Simulation summary

According to r2SCAN+U, CaLuCuFeO5 (Pmmm) has a volume of 11.8 Å³/atom. At the r2SCAN level, MnTi4N5 (P4/nmm) shows a volume of 9.5 Å³/atom. According to DD-r2SCANH with spin-orbit coupling, Na4TlI3Br2 (C2/m) has an excess of the least direct gap over the band gap by DD-r2SCANH of 0.00 eV. According to r2SCAN, LiYCu2Al2 (Cmmm) has a magnetic moment of 0.00 μB/atom. According to r2SCAN, parkerite (Ni3Bi2S2) has a root-mean-square Fermi velocity of 5.85 10⁵ m/s and a ratio of the middle to the lowest plasma frequency of 1.3. According to PBEsol+SOC, rhombohedral Sb (at 1 gigapascals) has a theoretical band gap of 0.00 eV. Experimentally, Sb (amorphous) at ambient pressure has a band gap of 0.1 eV. According to r2SCAN, TiPdAl (P63/mmc) has a shear modulus of 48 GPa. According to PBE, MoCl3·H2O (P-1) has a magnetic moment of 0.43 μB/atom. According to r2SCAN+rVV10, BaMg2V2O8 (R-3) has a volume of 12.6 Å³/atom. Experiment gives BaMg2V2O8 (I41/acd) a volume of 12.55 Å³/atom (diffraction). At the PBEsol level, V (Im-3m) (+0.5% uniaxial strain along [001]) shows a density of 6.519 g/cm³, a mean distance to the nearest neighbour of 2.564 Å, a shortest distance from V to its first shell of neighbours of 2.564 Å, a longest distance from V to its first shell of neighbours of 2.564 Å and a mean transverse strain of -0.181 %. Experimentally, unstrained V (Im-3m) has a density of 6100 kg/m³, or 6.1 g/cm³ (at STP). According to r2SCAN+rVV10, Li2TaNbO6 (R3) has a highest vibration at Γ, without the longitudinal shift of 905 cm⁻¹, a strongest Raman line between 120 and 400 cm⁻¹ of 234 cm⁻¹, a scattering efficiency of the strongest Raman line between 120 and 400 cm⁻¹ of 645.5 10⁻⁹ per cm and steradian, a scattering efficiency of all the Raman lines between 120 and 400 cm⁻¹, longitudinal ones aside of 2284.6 10⁻⁹ per cm and steradian and a share of the strongest Raman line between 120 and 400 cm⁻¹ in the spectrum's area of 17 %. At the r2SCAN level, CaNi2Si (Cmcm) shows a share of sunlight that a flat surface absorbs of 44 %, a plasmonic quality −ε1/ε2 at 633 nm of 0.13, a reflectance at 633 nm of 55 %, a transmittance of daylight through a film 10 nm thick of 30 %, a contrast of the reflectance between polarisations at 633 nm of 6 points and a ratio of the second-greatest to the greatest of the three principal plasma energies of 0.97. According to Boltzmann equation in r2SCAN+rVV10, zincblende CdSe (temperature: 300, grain: 50) has a mean lattice thermal conductivity at 300 K by the Boltzmann equation in r2SCAN of 6.99 W/(m K), a lattice thermal conductivity in its worst direction at 300 K by the Boltzmann equation in r2SCAN of 6.99 W/(m K), a ratio of the best direction's lattice thermal conductivity to the worst's at 300 K by the Boltzmann equation in r2SCAN of 1.00, a mean width of the phonons, as a share of their frequency, at 300 K by the Boltzmann equation in r2SCAN of 2.6 %, a share of the lattice thermal conductivity that is tunnelling between modes at 300 K by the Boltzmann equation in r2SCAN of 2 % and a lattice thermal conductivity in r2SCAN with dispersion forces at 300 K in grains of 50 nm of 2.6 W/(m K). In experiments on CdSe (wurtzite, P63mc), the thermal conductivity is 0.09 W/(cm K) (300 K). According to r2SCAN+U, LiNiVF7 (C2) has a density of 3.74 g/cm³. According to MACE-MPA-0 (machine-learned potential), TiP-type ZrAs ((0001) in-plane biaxial strain of +1.2%) has an energy relative to the unstrained cell of 2.902 meV/atom and a mean in-plane stress, positive in tension of 1.848 GPa. At the r2SCAN level, GdYAl2O6 (P2_1/m) shows a density of 6.40 g/cm³, an energy above competing phases of 2 meV/atom and a cohesive energy of 6.84 eV/atom. At the PBEsol level, PdAl (P213) shows a density of states within about 0.2 eV of the Fermi level of 0.252 states/eV per atom. At the PBEsol level, TlSbO3 (R-3) shows a density of 6.995 g/cm³, a mean distance to the nearest neighbour of 2.115 Å, a lattice constant a of 5.356 Å and a mean distance from the Tl site to its 6 nearest neighbours of 3.080 Å. Measurements on it find a = 5.315, c = 21.514 Å (powder, X-ray diffraction). According to HSE06, BaLaCuTe3 (Cmcm) has a theoretical least direct gap of 1.64 eV. At the r2SCAN+rVV10 level, Ba7PbCl16 (Fm-3m) shows a magnetic moment of 0.00 μB/atom. At the PBE level, Ce2ScCo6 (P-3m1) shows a density of 8.66 g/cm³, an energy above competing phases of 17 meV/atom, a cohesive energy of 5.04 eV/atom and a states at Fermi level of 1.46 per eV per atom. According to r2SCAN, Tl2PdF4 (C2/m) has a formation energy of -1.74 eV/atom. According to PBE, NbSiAs (P4/nmm) (-1% biaxial strain in the (001) plane) has a density of states within about 0.2 eV of the Fermi level of 0.231 states/eV per atom, an energy relative to the unstrained cell of 3.357 meV/atom and a mean in-plane stress, positive in tension of -3.459 GPa. At the PBEsol level, antiperovskite Ti3InN shows a volume of 14.3 Å³/atom. At the vdW-DF-cx level, Hg3Ga2Te5Cl2 (Amm2) shows a theoretical least direct gap of 0.32 eV. According to a switching path (energies and Berry phases in r2SCAN+rVV10), Ag2InS2Cl (Cmc2_1) has an ideal switching field of 33.4 MV/cm. According to r2SCAN+D4, W2MoSe4S2 (P3m1) has a volume of 21.6 Å³/atom. At the PET-OMat-S (machine-learned potential) level, ScInAlN3 (P3m1) (uniaxial strain ε = +3% along [0001]) shows a lowest optical phonon at the zone centre (negative if imaginary) of 109.5 cm⁻¹. According to PBEsol, from the optical spectrum, CaIr2Si2 (I4/mmm) (wavelength: 532, thickness: 10) has a plasma energy of the free electrons of 4.50 eV. According to LDA, the Ge_As defect (8-fold site) in Zn4ZrP2As2 (P4/mmm) (25% Ge-doped) has a density of states within about 0.4 eV of the Fermi level of 0.210 states/eV per atom. At the r2SCAN level, a solid solution of 40 mol% AlSb in AlAs, Mg-doped at a level of 10^18 cm⁻³, grown under hydrogen (10^−3 bar, 520 °C, anion share 0.5) and thermally annealed at 350 °C shows a log10 of the holes per cm³ of 17.86, an acceptor level of 0.0500 eV and a supersaturation of -0.0405 eV. According to r2SCAN+rVV10, NaPa3O8 (Cmmm) has a theoretical band gap of 3.20 eV.